Reported measurements

La2O3 (hexagonal, P-3m1, 5 atoms per cell, precipitate in Ti alloy) | lab-measured | unit-cell volume 82 Å³
Ca3Fe2(SiO4)3 (Ia-3d, 160 atoms per cell, 298 K, X-ray powder diffraction) | lab-measured | unit-cell volume 1750 Å³
DyTl3 (AuCu3 type, Pm-3m, 4 atoms per cell, X-ray diffraction) | lab-measured | unit-cell volume 102 Å³
SnH10C3NCl3 (Cmc21, Z = 4, 286 K, diffraction) | lab-measured | unit-cell volume 981 Å³
CsNi2Se2 (I4/mmm, Z = 2, powder X-ray diffraction) | lab-measured | unit-cell volume 229 Å³
LaCoSi (P4/nmm, 6 atoms per cell) | lab-measured | unit-cell volume 120 Å³
Co2Hf (C15 Cu2Mg type, Fd-3m, 24 atoms per cell) | lab-measured | unit-cell volume 331 Å³
Ag3AuTe2 (petzite, cubic, I4132, 48 atoms per cell, 298 K) | lab-measured | unit-cell volume 1120 Å³
La4Ni3O10 (I4/mmm, 34 atoms per cell, single crystal, 301.15 K, single-crystal X-ray diffraction) | lab-measured | unit-cell volume 413 Å³
SmSF (P4/nmm, 6 atoms per cell, diffraction) | lab-measured | unit-cell volume 104 Å³
DyCuMo2O8 (Pbca, 96 atoms per cell, diffraction) | lab-measured | unit-cell volume 1440 Å³
In2Sb2H16C4Se7N2 (C2/c, Z = 4, 296 K, diffraction) | lab-measured | unit-cell volume 2090 Å³
Sc3AlN (cubic, Pm-3m, 5 atoms per cell) | lab-measured | unit-cell volume 85 Å³
AgIn5Te8 (P-42m, Z = 1, polycrystal, powder X-ray diffraction) | lab-measured | unit-cell volume 481 Å³
CoTe2 (CdI2 type, P-3m1, 3 atoms per cell, quenched) | lab-measured | unit-cell volume 67 Å³
BiCa2VO6 (Cmc21, Z = 4, diffraction) | lab-measured | unit-cell volume 590 Å³